monoclinic RhLaC₂ (space group No. 9)
functional: r²SCAN
ρλ along the worst axis: 662 ×10⁻¹⁶ Ω m²

cubic Al₂₀V₂Er (space group No. 227)
functional: r²SCAN
real part of the relative permittivity at 633 nm: -13
ε″(633 nm): 30

tetragonal ZnIrCo₂ (space group No. 123)
functional: PBEsol+DMFT
maximum PM-phase persistent d-shell moment: 1.272 μB
highest instantaneous on-site magnetic moment of the d electrons: 1.750 μB
effective mass enhancement: 3.538

orthorhombic TlCdZr₁₂C₆Te₄ (space group No. 38)
functional: r²SCAN
calculated bandgap energy: 0.00 eV

příbramite (CuSbSe₂) (space group No. 62)
functional: HSE06
calculated minimum direct band gap: 1.28 eV

rhombohedral PtIr₂CoLa₆ (space group No. 146)
functional: r²SCAN
Co-site V_zz: -1.46 ×10²¹ V/m²
asymmetry parameter of the electric field gradient at Co: 0.00
absolute value of the nuclear quadrupole coupling constant of cobalt: 14.8 MHz
position of the highest-frequency peak in the cobalt NQR spectrum: 3.17 MHz

monoclinic RuSbAs (space group No. 14)
functional: r²SCAN
magnetic moment: 0.00 μ_B/atom

monoclinic SrAs₃ (space group No. 12)
functional: PET-MAD-S 1.6 (machine-learned potential)
V/N: 25.5 Å3/atom

orthorhombic Y₂O₃ (space group No. 60), under 10 GPa pressure
functional: r²SCAN
largest Y–ligand distance in the first coordination shell: 2.351 Å
relative change in volume ΔV/V_0: -5.502 %

cubic PdMoNbTa (space group No. 216)
functional: r²SCAN
density of states within about 0.2 eV of the Fermi energy: 1.098 states/eV per atom
mean Fermi velocity ⟨v_F⟩: 3.586 10⁵ m/s
polarization-averaged intraband plasma energy: 5.653 eV
ρ × λ (directional average): 6.606 10⁻¹⁶ Ω m²

rhombohedral Sc₄ZnMgO₈ (space group No. 160)
functional: r2SCAN+D3(BJ)-ATM
harmonic average of the effective mass of holes over crystal directions: 2.925 mₑ

triclinic CoC₆H₂O₄N₂·4H₂O (space group No. 2)
functional: r2SCAN+rVV10
compression modulus: 28 GPa

monoclinic NiSi₂P₃ (space group No. 8), ordered variant in Cm
functional: LDA
remark: doubtful: it includes the strain energy of another functional's geometry
ΔH_f: -0.27 eV/atom

triclinic VSnInF₆ (space group No. 1)
functional: r2SCAN+U+rVV10 and HSE06
maximum thickness-shear electromechanical coupling coefficient k²: 4.7 %
highest transverse thin-film piezoelectric coefficient e_31,f: 0.31 C m⁻²
maximum energy harvesting figure of merit: 0.89 GPa

monoclinic FeMgGe₂O₆ (space group No. 15), temperature: 300 K
functional: r2SCAN+U
heat-carrier mean free path (median): 72 nm
median group velocity v_g of the heat carriers: 3.5 km s⁻¹
median phonon scattering time for heat-carrying modes: 18 ps

α-quartz GeO₂, interstitial In diffusion, +3 charge state
functional: RPA+ on r2SCAN's orbitals
remark: this method missed its lab check
migration energy along the [0 0 1] direction: 0.43 eV

monoclinic KRb₂BP₂ (space group No. 15)
functional: r2SCAN+rVV10 shifted to the HSE06 gap
principal index of refraction at λ = 589 nm with vibration direction 51° from c: 2.02
refractive index along the b axis at 589 nm: 2.03
589 nm refractive index along an indicatrix axis inclined at 30° to a: 2.95

Y4Fe4In (space group C2/m)
functional: r²SCAN
In-site V_zz: 12.9 ×10²¹ V/m²
asymmetry parameter of the electric field gradient at In: 0.11
absolute value of the nuclear quadrupole coupling constant of indium: 241 MHz
position of the highest-frequency peak in the indium NQR spectrum: 40.1 MHz

VW7 (space group P4/mmm), neutral W vacancy (site 2 of 4), 32-atom cell, V-rich
functional: r²SCAN
ΔE_f: 4.34 eV

monoclinic TbHP₄O₁₂ (space group No. 14)
functional: r²SCAN
electron occupation of the 2p subshell per oxygen atom: 5.0
centroid of the occupied O 2p PDOS (E_VBM = 0): -2.80 eV

hexagonal Zn₃IrCa₂ (space group No. 194)
functional: r²SCAN
Im ε_inter at ħω = 3 eV: 9.9
Im ε_inter at ħω = 5 eV: 4.4

A15 Nb3Ge (space group Pm-3n)
functional: r²SCAN
V/N: 17.0 Å3/atom
lab value: volume = 17.25 Å³/atom (diffraction)

HgCdSe2 (space group Pmn21), (010) surface, ending in half a plane of HgSe over CdSe, from the bulk band edges
functional: r2SCAN+rVV10
surface electron affinity (EA): 5.90 eV

cubic ZnTi₃ (space group No. 221)
functional: r²SCAN
compression modulus: 108 GPa

trigonal MoNaCsBr₆ (space group No. 149)
functional: r2SCAN+U+rVV10 shifted to the HSE06 gap
calculated onset–gap separation (E_onset − E_gap): 0.22 eV
lowest photon energy with direct absorption coefficient α_dir ≥ 10 μm⁻¹: 2.36 eV
589 nm absorption coefficient due to k-conserving transitions: 3.2 per μm
ideal solar conversion efficiency of a 0.5 micron thick PV cell without phonon-assisted absorption: 24.1 %

tetragonal Pt₂Pb₂SSe₃ (space group No. 99)
functional: r²SCAN
density of states within about 0.2 eV of the Fermi energy: 0.381 states/eV per atom

orthorhombic MnCa₂As₂ (space group No. 36), temperature: 600 K
functional: r²SCAN
100 × F_cubic/F_harmonic at classical thermal displacements: 26
percentage contribution of four-phonon processes to the scattering of heat-carrying phonons: 10
percentage of κ_lat carried by phonon coherences: 13

monoclinic CoC₂O₄·2H₂O
functional: r2SCAN+U+rVV10
ΔH_f: -1.20 eV/atom

rhombohedral PtNi₂Sc₄ (space group No. 166)
functional: r²SCAN
Im ε_inter at ħω = 0.5 eV: 56
Im ε_inter at ħω = 0.75 eV: 51
Im ε_inter at ħω = 1 eV: 36
Im ε_inter at ħω = 1.25 eV: 25
Im ε_inter at ħω = 1.5 eV: 18
Im ε_inter at ħω = 2 eV: 12

rhombohedral Au₃Na₂KSbP (space group No. 160)
functional: PET-OMAD-S (machine-learned potential)
compression modulus: 31 GPa

rhombohedral Al₄InP₅ (space group No. 160)
functional: vdW-DF3-opt2
calculated bandgap energy: 1.09 eV

tetragonal ZnCa₃ON₂ (space group No. 123), temperature: 600 K
functional: r²SCAN
cutoff frequency for 50% of the phonon heat transport: 93 cm^-1
cutoff frequency for 90% of the phonon heat transport: 297 cm^-1